| compound | symmetry | system | theory | remark | theoretical energy band gap [eV] | measured |
|---|---|---|---|---|---|---|
| trigonal WMo2S5Te | P3m1, No. 156 | +1% biaxial strain in the (0001) plane, other dimensions held | r²SCAN | - | 0.00 | - |
| trigonal Ni2Cu3In5 | P3m1, No. 156 | - | GGA-PBEsol | - | 0.00 | - |
| hexagonal ordered Cs2RbSb0.5P0.5 | P-6m2, No. 187 | on the lattice of Cs4K2SbP | HSE | - | 0.59 | - |
| Ca2La4Pd3Pt3 | I4/mmm | - | TM | - | 0.00 | - |
| C4H8I4Sn | P-421c | - | r²SCAN+D3(BJ) | - | 3.35 | - |
| Fe5NiIr6 | Cmmm | - | r²SCAN | - | 0.00 | - |
| cubic CdTe | - | +1.5% shear strain between [110] and [001] | GGA-PBEsol | - | 0.58 | unstrained CdTe (cubic, F-43m): band gap = 1.45 eV |
| tetragonal PdCd4Au2 | P-4m2, No. 115 | - | rSCAN | - | 0.00 | - |
| C10H22N4O10 | C2 | - | HSE | - | 4.44 | - |
| ScZrZn6 | P-6m2 | on the lattice of YZrZn6 | HISS+SOC | - | 0.00 | - |
| monoclinic In3GaAsN2Sb | Cm, No. 8 | - | HSE | - | 0.00 | - |
| SbTeBr | P21/m | - | DD-RSH-CAM | - | 1.21 | - |
| rhombohedral Zn2SbTi3O8 | R-3m, No. 166 | -1% biaxial strain in the (10-10) plane | DFT-LDA | - | 0.00 | - |
| Pt2SeS | P-4m2 | - | HSE | - | 1.43 | - |
| trigonal Ge2As2Te5 | P-3m1, No. 164 | -2.25% uniaxial strain along [11-20] | CAM-B3LYP | doubtful | 2.26 | - |
| trigonal ordered Ti0.5Hf0.5S0.5Se1.5 | P3m1, No. 156 | at 1 GPa | LDA (VWN) | - | 0.00 | - |
| orthorhombic Mg3VO4 | Cmmm, No. 65 | - | r²SCAN+U | - | 2.54 | - |
| tetragonal Ti2NiSi2 | P4/mbm, No. 127 | on the lattice of Ti2IrSi2 | DFT-LDA | - | 0.00 | - |
| kesterite Cu2ZnGeS4 | I-4, No. 82 | on the r2SCAN structure | DD-r²SCANH with spin-orbit coupling | - | 1.86 | band gap = 2.25 eV (single crystal, spectroscopic ellipsometry at room temperature) |
| monoclinic ordered Sr0.5Ca0.5P2 | C2, No. 5 | at 1 GPa | vdW-DF3-opt1 | - | 0.00 | - |
| rhombohedral BiCrS2 | R-3m, No. 166 | - | r²SCAN | - | 0.00 | - |
| tetragonal ordered Cs0.5Rb0.5Po2 | P4/mmm, No. 123 | - | HSE | - | 0.00 | - |
| tetragonal BiVO4 | I-42m, No. 121 | - | DD-r²SCANH with spin-orbit coupling | - | 3.66 | - |
| monoclinic RbPuI6 | C2/m, No. 12 | - | HSE | - | 0.17 | - |
| orthorhombic MnS | Cmc2_1, No. 36 | - | GGA-PBEsol | - | 1.13 | - |
| triclinic C16H7CuN9 | P-1, No. 2 | - | HSE | - | 2.65 | - |
| Cs2SnBr4I2 | I4/mmm | (100) surface, 11.9 Å film | HSE | - | 2.19 | Cs2SnBr4I2 (alloy, Fm-3m): optical gap = 1.63 eV (film, UV-vis-NIR absorption edge) |
| CaAg(SO4)2 | P-1 | - | HSE | - | 2.13 | - |
| orthorhombic ScInTe3 | Cmc2_1, No. 36 | - | M08-HX | - | 3.56 | - |
| Y3SiS2 | Immm | - | r²SCAN+rVV10 | - | 0.00 | - |
| K3ScZr2S6 | C2/m | - | r²SCAN | - | 0.00 | - |
| orthorhombic Sr4Ag3Ga | Pmm2, No. 25 | on the lattice of Sr4Zn3Ga | GGA-PBEsol | - | 0.00 | - |